r²SCAN+rVV10 with HSE06 band edges gives substitutional niobium on the tungsten site in W2MoSe6 (P-6m2) a (0/-1) defect level above the top of the valence band of 0.11 eV and a (0/-1) defect level below the bottom of the conduction band of 1.42 eV.
As measured, ZnCo2O4 (Fd-3m) has a band gap of 1.3 eV (film, x-ray photoemission and absorption with optical spectroscopy). HSE06 gives ZnCo2O4 (Fd-3m) a calculated lowest direct bandgap of 4.04 eV.